Simulation summary

We ran HSE06 on ordered GaP0.25As0.25Sb0.5 (P3m1) and found that its calculated band gap Eg is 0.17 eV.
We ran HISS on HfTaGe (P4/nmm) and found that its calculated band gap Eg is 0.00 eV.
When KAgNaIrH6 (F-43m) is calculated with HSE06, the calculated band gap Eg is 4.30 eV.
When SrNb2N4 (P21/c) is calculated with HSE06, the calculated band gap Eg is 3.39 eV.
When TiO(CO3) (Fdd2) is calculated with r²SCAN+rVV10, the calculated band gap Eg is 2.23 eV.
We ran HSE06 on TiIr2Au (P4/mmm) (lattice parameters set to TiIr2Cu values) and found that its calculated band gap Eg is 0.00 eV.
When VNiGa (P-6m2) is calculated with PBEsol+DMFT, the calculated band gap Eg is 0.00 eV.
When CdZn5SSe5 (P3m1) (ε_[11-20] = -0.8%, uniaxial) is calculated with GLLB-SC, the calculated band gap Eg is 2.16 eV.
When BeHfSe2 (P63mc) is calculated with HSE06, the calculated band gap Eg is 0.74 eV.
When PbHgZn2Se4 (P3m1) is calculated with r2SCAN, the calculated band gap Eg is 1.01 eV.
We ran HSE06 on K2CuAuC4 (P4/mmm) and found that its calculated band gap Eg is 2.79 eV.
When YCo2Al9 (P6/mmm) is calculated with r2SCAN, the calculated band gap Eg is 0.00 eV.
When C14H11ClN2OS (P-1) is calculated with HSE06, the calculated band gap Eg is 3.38 eV.
When a randomly mixed alloy of Al3.5Ir0.5C3 (R-3m) is calculated with HSE06, the calculated band gap Eg is 0.90 eV.
When ordered Mg0.25Zn0.75S (Pm) is calculated with HSE06, the calculated band gap Eg is 3.58 eV. Experiment gives Mg0.25Zn0.75S (alloy, P63mc) a band gap of 3.95 eV (film, 300 K, optical transmission).
When Cu2HgI3Br (Cm) is calculated with r²SCAN+rVV10, the calculated band gap Eg is 0.58 eV.
We ran HSE06 on MgZrO3 (R-3) and found that its calculated band gap Eg is 6.21 eV.
We ran r²SCAN+rVV10 on the (110) surface of CsMoO3 (P21/m) (8.0 Å film) and found that its calculated band gap Eg is 1.49 eV.
We ran HSE06 on CaRhIr (Imma) and found that its calculated band gap Eg is 0.00 eV.
When Ba5Pu3O12 (P-62m) is calculated with HSE06, the calculated band gap Eg is 0.00 eV.
We ran HSE06 on ordered Ti0.75Hf0.25 (Amm2) (lattice parameters set to Ti3Nb values) and found that its calculated band gap Eg is 0.00 eV.
When TmCo4B (P6/mmm) is calculated with r2SCAN (remark: 4f levels left out), the calculated band gap Eg is 0.00 eV.
We ran HSE06 on Cu3AsSe4 (P-43m) (at p = 1.5 GPa) and found that its calculated band gap Eg is 0.00 eV. Experimentally, Cu3AsSe4 (I-42m) at ambient pressure has a band gap of 0.88 eV (298 K).
We ran r²SCAN+rVV10 on Ta5Te8 (C2/m) and found that its calculated band gap Eg is 0.00 eV.
When tin(IV) oxide (Fdd2) is calculated with HSE06, the calculated band gap Eg is 3.52 eV. When SnO2 (P42/mnm) is measured, the band gap is 3.7 eV (n-type).
When MgHg4S4Se (R3m) is calculated with HISS, the calculated band gap Eg is 1.19 eV.
We ran r2SCAN on MgRhGe4 (I4/mcm) and found that its calculated band gap Eg is 0.00 eV.
We ran HSE06 on NiPd8Au2 (P-1) and found that its calculated band gap Eg is 0.00 eV.
We ran r²SCAN+rVV10 on FrSb2 (C2/m) and found that its calculated band gap Eg is 0.71 eV.
When RaPtSi (P213) is calculated with r2SCAN, the calculated band gap Eg is 0.00 eV.
We ran r2SCAN on chalcopyrite CGSe and found that its calculated band gap Eg is 0.54 eV. In experiments on it, the band gap is 1.6 eV.
When ordered Sr2Mg0.5Zn0.5 (P4/mmm) is calculated with r2SCAN, the calculated band gap Eg is 0.00 eV.